DFT results

Q: What does r2SCAN+U and HSE06 give for CsNiPdF5 (space group Imma)?
A: The low-frequency dielectric constant is 7.5.

Task: estimate the r2SCAN+rVV10 result for Ba$_{3}$Ge$_{4}$P$_{6}$ (space group #11).
Answer: normalized first moment of the occupied P 3p projected density of states about the VBM -2.37 eV

Q: What does r2SCAN+rVV10 give for hafnium diselenide (HfSe$_{2}$) (space group #164) (temperature: 300)?
A: The largest principal value of the r2SCAN BTE lattice thermal conductivity tensor at 300 K is 11.40 W/mK, the direction-averaged phonon thermal conductivity of the isotopically pure crystal at 300 K from the Boltzmann transport equation with r2SCAN is 8.41 W/mK, the four-phonon contribution to the total scattering rate of heat-carrying phonons at 300 K (BTE, r2SCAN) is 6.2 %, the phonon MFP at 50% of cumulative κ$_{L}$ at 300 K from the Boltzmann transport equation with r2SCAN is 69.4 nm, the r2SCAN phonon thermal conductivity in the a direction at 300 K from Boltzmann transport theory is 11.40 W/mK and the lattice thermal conductivity along the b axis at 300 K (BTE, r2SCAN) is 11.40 W/mK.

Q: What does r2SCAN+rVV10 give for Sr2RhSb2 (space group C2/m)?
A: The average QTAIM atomic volume of Sr is 20.6 Å3, the average QTAIM atomic volume of Rh is 25.6 Å3 and the average QTAIM atomic volume of Sb is 37.7 Å3.

Q: What does SevenNet-0 (machine-learned potential) give for ZrNiAgAl (space group P-6m2)?
A: The elastic stiffness coefficient c$_{44}$ is 34.25 GPa, the Hill-averaged Poisson ratio is 0.401, the v$_{L}$ (polycrystal) is 5.071 km/s, the S-wave velocity of the polycrystalline material is 2.064 km/s and the Θ$_{D}$ (elastic) is 271.4 K.

Task: estimate the SevenNet-l3i5 (machine-learned potential) result for Ir$_{8}$Ni (space group #139) (remark: without LO-TO splitting).
Answer: highest optical phonon frequency at Γ 207 1/cm

Q: What does r2SCAN meta-GGA give for Zr$_{2}$PtGa$_{2}$ (space group #12)?
A: The ε$_{2}$^inter(0.5 eV) is 62, the ε$_{2}$^inter(0.75 eV) is 46, the ε$_{2}$^inter(1 eV) is 33, the ε$_{2}$^inter(1.25 eV) is 26, the ε$_{2}$^inter(1.5 eV) is 22 and the ε$_{2}$^inter(2 eV) is 18.

Task: estimate the r2SCAN meta-GGA result for Ce$_{8}$C$_{4}$O$_{3}$ (space group #12).
Answer: resistivity–mean free path product along the worst axis 21.9 ×10⁻¹⁶ Ω m² and spin polarization of the current -66 %

Q: What does r2SCAN meta-GGA give for Ba$_{2}$AgUO$_{6}$ (space group #12)?
A: The AFM–PM transition temperature T$_{N}$ is 37 K, the T$_{MF}$ is 82 K, the Weiss temperature is -84 K, the energy width of the spin-wave spectrum is 44 meV and the max. magnon speed is 39 km/s.

Task: estimate the r2SCAN meta-GGA result for CaIr2Sn2 (space group P4/nmm).
Answer: shear modulus μ 28.4 GPa, E 79.1 GPa, negative ratio of transverse to axial strain 0.39, density 10.3 g/cm³, K 120 GPa and Ranganathan–Ostoja-Starzewski anisotropy index 0.36

Task: estimate the HSE12s result for a (10-10) film of Ca$_{2}$Au$_{6}$Sb (about 11 Å thick (on the ordered crystal's own axes), with Ag for the outermost Au).
Answer: DOS near E$_{F}$ (about ±0.2 eV) 0.366 states/eV per atom

Q: What does r2SCAN meta-GGA give for Mg$_{2}$CuAl$_{3}$ (space group #194)?
A: The unscreened Drude ħω_p is 5.84 eV, the smallest principal Drude plasma energy ħω_p is 4.25 eV, the ħω of the lowest plasmon is 14.38 eV, the plasmonic figure of merit −ε′/ε″ at 633 nm is 0.72, the solar-weighted absorptance of an optically thick sample is 22 % and the T$_{vis}$ of a 10 nm film is 13 %.

Q: What does r2SCAN+SOC give for C$_{32}$H$_{26}$N$_{2}$ (space group #2)?
A: The spin splitting of the valence band is 0.00 meV, the linear-in-k valence-band spin-splitting parameter is 0.00 eV Å, the spin-orbit-induced spin splitting in the conduction band is 0.00 meV and the spin-splitting coefficient α for conduction electrons is 0.00 eV Å.

Task: estimate the HSE06 hybrid DFT result for orthorhombic nickel monosilicide (space group #62) (+5.4% shear strain between [001] and [100]).
Answer: calculated band gap 0.00 eV
In experiments on unstrained NiSi (Pnma), the band gap is 0 eV (a metal, no gap).

Task: estimate the r2SCAN meta-GGA result for Ta$_{3}$W$_{4}$Mo$_{2}$ (space group #164).
Answer: ε$_{2}$^inter(3 eV) 21 and ε$_{2}$^inter(5 eV) 19

Task: estimate the HSE06+D3(BJ) result for tin at the sulfur position in tungstenite (tungsten disulfide) (space group #194) (1 in 16).
Answer: calculated largest energy gap near the Fermi level 0.522 eV and calculated energy gap between occupied and unoccupied states 0.000 eV
As measured, undoped WS2 (P63/mmc) has a band gap of 1.38 eV.

Task: estimate the r2SCAN meta-GGA result for HfTaCo$_{4}$ (space group #216).
Answer: ε$_{2}$^inter(0.5 eV) 71, ε$_{2}$^inter(0.75 eV) 63, ε$_{2}$^inter(1 eV) 52, ε$_{2}$^inter(1.25 eV) 48, ε$_{2}$^inter(1.5 eV) 38 and ε$_{2}$^inter(2 eV) 32

Q: What does r2SCAN meta-GGA give for BaRh$_{5}$Sb$_{2}$ (space group #71)?
A: The Fermi-level density of states g(E$_{F}$) in the presence of SOC is 0.61 per eV per atom.

Task: estimate the r2SCAN meta-GGA result for NaAsS$_{2}$ (space group #14) (remark: without LO-TO splitting).
Answer: highest optical phonon frequency at Γ 412 1/cm

Task: estimate the r2SCAN+rVV10 result for Ba$_{8}$Pt$_{3}$Cu (space group #166).
Answer: wavelength of the dip in R(λ) 430 nm and reflectivity at the bottom of the spectral dip 12 %

Task: estimate the r2SCAN meta-GGA result for BaNiSi (space group #64).
Answer: average QTAIM atomic volume of Ba 28.4 Å3, average QTAIM atomic volume of Ni 20.1 Å3 and average QTAIM atomic volume of Si 24.3 Å3

Q: What does r2SCAN meta-GGA give for Ba2SnTaO6 (space group I4/m)?
A: The calculated band gap is 0.00 eV.

Q: What does HSE06 hybrid DFT give for an antimony-on-aluminum antisite defect in ordered Ga$_{0.5}$Al$_{0.5}$Sb (space group #160)?
A: The (+2/+1) defect level above the top of the valence band is 0.57 eV, the (+2/+1) defect level below the bottom of the conduction band is 0.48 eV, the (+1/0) defect level above the top of the valence band is 0.95 eV and the (+1/0) defect level below the bottom of the conduction band is 0.10 eV.

Task: estimate the DD-RSH-CAM result for interstitial H in orthorhombic LaGaO3 (space group Pnma).
Answer: (+1/-1) defect level above the top of the valence band 5.01 eV and (+1/-1) defect level below the bottom of the conduction band 1.47 eV

Task: estimate the r2SCAN meta-GGA result for Ca$_{2}$IrSn$_{2}$ (space group #12).
Answer: wavelength of the dip in R(λ) 540 nm and reflectivity at the bottom of the spectral dip 42 %

Task: estimate the r2SCAN meta-GGA result for Ag$_{4}$Au$_{3}$ (space group #71).
Answer: Ag 4d PDOS at E$_{F}$ (states/eV/Ag atom) 0.040 and Au 5d PDOS at E$_{F}$ (states/eV/Au atom) 0.065

Task: estimate the PET-OMAD-S+D3(BJ) (machine-learned potential) result for a sheet of ordered In$_{0.5}$Ga$_{0.5}$Se (space group #156) (2 layers).
Answer: energy of cleavage 0.53 J m-2

Task: estimate the r2SCAN meta-GGA result for Y2Sc4C3Bi3 (space group C2/c).
Answer: calculated E$_{gap}$ with SO coupling 0.00 eV

Q: What does r2SCAN meta-GGA give for BaLaCu$_{2}$As$_{2}$ (space group #164)?
A: The incompressibility is 73 GPa.

Q: What does r2SCAN meta-GGA give for Hf$_{2}$Zr$_{3}$Rh$_{3}$ (space group #71)?
A: The average Hf Bader charge is 0.50 e, the average Zr Bader charge is 1.39 e and the average Rh Bader charge is -1.72 e.

Q: What does r2SCAN+U+rVV10 give for Tl$_{2}$Fe$_{2}$Br$_{7}$ (space group #8)?
A: The ΔH$_{f}$ is -0.75 eV/atom.

Q: What does r2SCAN+rVV10 give for InAtBr$_{2}$ (space group #12)?
A: The electron effective mass m* is 0.33 m0.